r2SCAN+SOC predicts that Zn2Rh4NiGe (P4/mmm, no. 123) has a MAE density of -0.71 MJ/m³, a MCA energy of -0.46 meV per magnetic atom and a μ₀M_spin of 0.26 T.

HSE06 gives C on P's site in Sr2CaP2 (Ibam) a (3+/2+) defect level above the top of the valence band of 0.08 eV, a (3+/2+) defect level below the bottom of the conduction band of 1.89 eV, a (2+/0) defect level above the top of the valence band of 0.43 eV, a (2+/0) defect level below the bottom of the conduction band of 1.54 eV, a (0/-) defect level above the top of the valence band of 1.04 eV and a (0/-) defect level below the bottom of the conduction band of 0.92 eV.

r2SCAN+U predicts that CoCsF6 (C2/m, no. 12) has a mh* (7° from a) of 26 m0 and an effective hole mass parallel to b of 46 m0.

r2SCAN gives FeIr3Al2 (P4/mmm) a partial DOS of Fe 3d states at EF per eV and Fe atom of 0.56, a partial DOS of Ir 5d states at EF per eV and Ir atom of 0.19 and a partial DOS of Al 3p states at EF per eV and Al atom of 0.048.

HSE06 gives PaCsCl6 (F-43m, no. 216) a theoretical minimum direct band gap of 4.30 eV, a theoretical E_gap with SO coupling of 4.12 eV and a theoretical lowest direct energy gap with spin–orbit effects of 4.12 eV.

r2SCAN with HSE06 band edges gives Li on InAlAs2(001) (remark: this method failed a lab check: a barrier's change between two contacts on one III–V crystal; this method failed a lab check: a barrier's change between two nitrides or other such compounds on Si or Ge) a Schottky barrier Φn of -0.14 eV and a Schottky barrier Φp of 1.50 eV.

r2SCAN+D3(BJ) gives a free-standing 2D crystal of 1T-VBr2 (4 ML) (remark: not the ground state) a cleaving energy of 0.25 J m-2.

r2SCAN gives GaRhZr (P-62m, no. 189) a CIE L* of 78, an a* value of -4, a color parameter b* of 0.00 and a chroma (C*ab) of 4.

r2SCAN gives Fe3SnGe (R-3m) a magnetic moment of 1.43 Bohr magnetons per atom.

r2SCAN predicts that Mg3Pd7P4 (C2/m) has a real part of the dielectric function at 633 nm of -1.2 and an imaginary part of the dielectric function at 633 nm of 11.

r2SCAN+rVV10 predicts that KTaH2Cl8 (P-1) has an electric field gradient Vzz at K of -1.28 ×10²¹ V/m², an EFG asymmetry parameter η at the K site of 0.56, a magnitude of CQ(K) of 1.87 MHz, a highest K NQR frequency of 0.982 MHz, an electric field gradient Vzz at Ta of 3.48 ×10²¹ V/m² and an EFG asymmetry parameter η at the Ta site of 0.70.

r2SCAN predicts that In4Au4La3 (Immm, no. 71) has an ε2 at 3 eV excluding the intraband (Drude) term of 11 and an ε2 at 5 eV excluding the intraband (Drude) term of 6.8.

SCAN predicts that K3NaSn3Se8 (P4/nbm) has an a of 8.188 Å and a lattice constant c of 13.733 Å.

r2SCAN predicts that AlAuTi (P6_3/mmc, no. 194) has a largest local spin moment inside an integration sphere of 0.81 μB and an energy of the lowest competing magnetic order relative to the lowest altermagnetic order of -50 meV per magnetic atom.

r2SCAN+SOC predicts that Co3Fe5 (R-3m, no. 166) has a MAE density of -0.076 MJ/m³, a MCA energy of -0.0054 meV per magnetic atom and a μ₀M_spin of 2.44 T.

evGW0@PBEsol predicts that NaCsO (P4/nmm, no. 129) has a theoretical minimum direct energy gap of 2.936 eV.

r2SCAN gives ZnSmPO (R-3m, no. 166) (at T = 300 K) a median phonon mean free path for heat conduction of 75 nm, a thermal-conductivity-weighted median phonon group velocity of 2.7 km/s and a median heat-carrier lifetime of 27 ps.

When NiS2 (Pa-3) is measured, the ordered moment is 1.2 μB (for Ni, at 1.5 K, by neutron diffraction, on a powder). r2SCAN gives cubic NiS2 a highest magnetic moment on any atom of 1.31 μB, a μ0M of 0.00 T and a ferromagnetic stabilization energy relative to the lowest competing magnetic order of -90 meV per magnetic atom.

r2SCAN+SOC predicts that IrMn5 (Cmmm, no. 65) has a μ₀M_spin of 0.42 T.

r2SCAN gives Ir2FeLa2 (Immm, no. 71) a partial DOS of La 5d states at EF per eV and La atom of 0.66, a partial DOS of La 4f states at EF per eV and La atom of 0.064, a partial DOS of Fe 3d states at EF per eV and Fe atom of 0.60 and a partial DOS of Ir 5d states at EF per eV and Ir atom of 0.27.

r2SCAN gives CuMn3Sn2S8 (R3m) (at 300 K) a frequency at which the normalised accumulated lattice thermal conductivity reaches 50% of 42 cm^-1 and a frequency at which the normalised accumulated lattice thermal conductivity reaches 90% of 99 cm^-1.

SevenNet-0 (machine-learned potential) predicts that SrKSiO3F (P-6m2, no. 187) has a heat of formation of -2.68 eV per atom.

r2SCAN+U+rVV10 predicts that VZnCsCl6 (C2, no. 5) has an effective electron mass in the b direction of 15 m0 and a me* at 18° from the (100) plane normal of 26 m0.

r2SCAN predicts that Ni9La2Ge (Cmmm, no. 65) has a partial DOS of La 5d states at EF per eV and La atom of 0.29, a partial DOS of La 4f states at EF per eV and La atom of 0.046, a partial DOS of Ni 3d states at EF per eV and Ni atom of 0.71, a partial DOS of Ge 4s states at EF per eV and Ge atom of 0.012 and a partial DOS of Ge 4p states at EF per eV and Ge atom of 0.34.